Calculated properties

| Formula | Space group | System | Theory | Remark | Result | measured |
|---|---|---|---|---|---|---|
| amorphous MgAl2O4 | - | - | r²SCAN+rVV10 | a learned potential made the glass | density 3.08 g/cm³ | - |
| ScPt6Cu5 | P2/m | - | r²SCAN | - | calculated band gap 0.0 eV | - |
| BaCuCrSe3 | P21/m | at 300 K | r²SCAN | - | median speed (heat carriers along the worst direction) 1.5 km/s; median lifetime (heat carriers along the worst direction) 21 ps | - |
| ordered Ge₀.₁₂₅Si₀.₈₇₅ | Cm | (001) in-plane biaxial strain of -0.8% | HSE06 | - | lowest optical phonon at the zone centre (negative if imaginary) 98.89 cm⁻¹ | - |
| lithium calcium nitride LiCaN | Pnma | electrons as charge carriers | HSE06 + spin-orbit coupling | - | Seebeck coefficient at 600 K (doping 1e+18 per cm³) -433 μV/K; Seebeck coefficient at 600 K (doping 1e+19 per cm³) -241 μV/K; Seebeck coefficient at 600 K (doping 1e+20 per cm³) -86 μV/K | - |
| francium iridium chloride FrIrCl₆ | R3̄m | - | r²SCAN+rVV10 | - | states at the Fermi level per eV per atom of its element (Ir 5d) 2.05; states at the Fermi level per eV per atom of its element (Cl 3p) 0.35 | - |
| ordered Hf₀.₅Zr₀.₅ | Pmma | - | r²SCAN | - | interband ε2 (3 eV) 18; interband ε2 (5 eV) 6.9 | - |
| cubic ScSb(100) on top of tetragonal AgIn₅Se₈(001) | - | - | r²SCAN+rVV10 | this method failed a lab check: work of separation | work of separation 0.821 J/m² | - |
| BaBiBO4 | P21/m | at 300 K | r²SCAN | - | median speed (heat carriers along the worst direction) 1.0 km/s; median lifetime (heat carriers along the worst direction) 7.2 ps | - |
| cubic antiperovskite Ca3GeO | Pm-3m | +3% biaxial strain in the (001) plane, other dimensions held | HSE06 | - | calculated band gap 0.4 eV | Ca3GeO (Imma): optical gap 0.8 eV (from a Tauc plot for a direct gap, at room temperature, by diffuse reflectance, on a pressed powder) |
| sodium gadolinium copper sulfide NaGd₂CuS₄ | Cmcm | - | r²SCAN | - | field gradient Vzz (Na) 0.33 ×10²¹ V/m²; field gradient's asymmetry (Na) 0.56; quadrupole coupling size (Na) 0.834 MHz; highest NQR line (Na) 0.438 MHz; field gradient Vzz (Gd) -1.82 ×10²¹ V/m²; field gradient's asymmetry (Gd) 0.27 | - |
| rubidium gold neptunium telluride Rb₂Au₂NpTe₄ | C2/m | - | r²SCAN+rVV10 | - | states at the Fermi level 0.31 per eV per atom | - |
| α-HgS | - | (112̄0) in-plane biaxial strain of +0.8% | PET-MAD-S 1.6+D3(BJ) (machine-learned potential) | - | lowest optical phonon at the zone centre (negative if imaginary) 37.61 cm⁻¹ | - |
| tetragonal ZnSiAs₂(110)/cubic GaAs(110) | - | - | HSE06 | not checked against measurements | valence offset (film less substrate) -0.13 eV; conduction offset (film less substrate) 0.23 eV | - |
| cesium manganese iodide CsMnI₃ | P6₃/mmc | - | r²SCAN+U+rVV10 | - | bulk over shear modulus 2.90; longitudinal sound speed 2.19 km/s; transverse sound speed 1.06 km/s; mean sound speed 1.20 km/s; Debye temperature 104 K; minimum lattice thermal conductivity 0.21 W/(m K) | - |
| C1 Ge9 | Imm2 | - | r²SCAN | - | density of states within about 0.2 eV of the Fermi level 0.041 states/eV per atom | - |
| pyrite-type SiO₂ | Pa3̄ | - | PBE0 | - | lowest optical phonon at the zone centre (negative if imaginary) 344.4 cm⁻¹ | - |
| Sc-Mg-Ir-Ga compound Sc₄MgIr₂Ga | R3̄m | 193Ir Mössbauer effect | r²SCAN | - | isomer shift against Ir metal (Ir) 1.60 mm/s | - |
| C5H11N3S | P21/c | - | r²SCAN+rVV10 | - | electrons per atom (filled shells, C 2p) 2.8; band centre from the valence band top (filled shells, C 2p) -5.40 eV; electrons per atom (filled shells, H 1s) 0.6; band centre from the valence band top (filled shells, H 1s) -5.58 eV; electrons per atom (filled shells, N 2p) 3.4; band centre from the valence band top (filled shells, N 2p) -5.46 eV | - |
| defect chalcopyrite CdAl₂Te₄ | I4̄ | vacant Te site | DD-RSH-CAM | - | transition level above valence band (+2/0) 0.97 eV; transition level below conduction band (+2/0) 1.92 eV; transition level above valence band (0/-1) 1.82 eV; transition level below conduction band (0/-1) 1.07 eV; transition level above valence band (-1/-2) 2.01 eV; transition level below conduction band (-1/-2) 0.88 eV | - |
| Ag1 P1 S4 Zn1 | Pna2₁ | - | r²SCAN | - | elastic constant (C11) 65.1 GPa; elastic constant (C12) 30.9 GPa; elastic constant (C13) 20.0 GPa; elastic constant (C22) 69.6 GPa; elastic constant (C23) 25.5 GPa; elastic constant (C33) 85.3 GPa | - |
| palladium copper fluoride PdCu₂F₅ | C2/m | - | PBEsol | - | formation energy -1.1 eV/atom | - |
| Br1 Co1 Te1 | R3m | - | r²SCAN+rVV10 | - | mean electron effective mass 0.83 m_e | - |
| lithium plutonium iodide LiPuI₃ | P2₁/m | - | r²SCAN+rVV10 shifted to the HSE06 gap | - | refractive index at 589 nm (at 20° from c) 1.86; refractive index at 589 nm (along b) 1.94; refractive index at 589 nm (at 17° from a) 2.17 | - |